Calculated properties

When potassium germanium triiodide (KGeI$_3$) in Pna2$_1$, No. 33 is calculated with r2SCAN, the optical permittivity ε$_{opt}$ is 5.29.

When moissanite-6H (carborundum) (+0.8% biaxial strain in the (11-20) plane) is calculated with PBE, the calculated band gap is 1.9 eV. Measurements on unstrained SiC (6H, P63mc) find a band gap of 3.02 eV.

We ran r²SCAN+U on KTl$_2$CrF$_6$ in Fm-3m, No. 225 and found that its density ρ is 5.98 g/cc.

When shandite Rh$_3$Sn$_2$S$_2$ in R-3m, No. 166 is calculated with r2SCAN, the mean atomic volume is 18 Å³/atom.

We ran r²SCAN+U on a neutral O vacancy defect (VO) in KCuMn$_2$O$_6$ in P-31m, No. 162 (O-rich) and found that its formation energy E$_f$ is 2.7 eV.

We ran r²SCAN+rVV10 on Na$_2$CaTeBr$_2$ in I4/mmm, No. 139 and found that its mean atomic volume is 29 Å³/atom.

We ran r2SCAN on Nb5NiSn3 in P63/mcm (remark: the magnetic order is undecided) and found that its maximum on-site magnetic moment is 0.51 Bohr magnetons, its magnetic polarization J is 0.05 T, its modulus of the electron spin polarization P(E$_F$) is 5 % and its energy gain of the FM state over the most stable alternative spin configuration is 4 meV per magnetic atom.

We ran r²SCAN+rVV10 on chromium(III) oxyhydroxide (CrO(OH)) in Pmn2$_1$, No. 31 and found that its calculated band gap is 2.5 eV. In the lab, CrO(OH) (phase not stated) shows an optical gap of 3.0 eV (n-type inner layer of passive film on Cr, pH 8.5 buffer, photocurrent spectroscopy).

We ran r2SCAN on LuAu$_2$Zn in R-3m, No. 166 and found that its total magnetic moment per atom is 0.0 Bohr magnetons per atom.

We ran r²SCAN+U on K$_2$Fe$_3$O$_2$F$_7$ in C2, No. 5 and found that its maximum on-site magnetic moment is 3.82 Bohr magnetons, its magnetic polarization J is 0.00 T and its energy gain of the FM state over the most stable alternative spin configuration is -240 meV per magnetic atom.

When Ni$_3$Be in Pm-3m, No. 221 is calculated with r2SCAN, the calculated band gap is 0.0 eV.

We ran LAK on Pb$_2$SnSe$_3$ in I4/mmm, No. 139 (remark: doubtful: it includes the strain energy of another functional's geometry) and found that its enthalpy of formation is -0.5 eV/atom.

We ran r²SCAN+U on chromium dichloride (CrCl$_2$) in Pnnm, No. 58 and found that its enthalpy of formation is -1.3 eV/atom. When CrCl2 (Pnnm) is measured, the formation enthalpy is -396.8 kJ/mol (298 K, EMF).

We ran SevenNet-l3i5 (machine-learned potential) on ordered HgSe$_{0.25}$Te$_{0.75}$ in P3m1, No. 156 and found that its lowest optical-branch frequency at the BZ center (negative for an imaginary mode) is 17.43 cm⁻¹.

When Rb3Sb7 in R-3 is calculated with HSE06, the calculated minimum direct band gap is 1.34 eV.

When neodymium tin antimonide (NdSn4Sb4) in R-3m, no. 166 is calculated with PBEsol, the density ρ is 6.92 g/cc and the total DOS at the Fermi energy is 0.51 per eV per atom.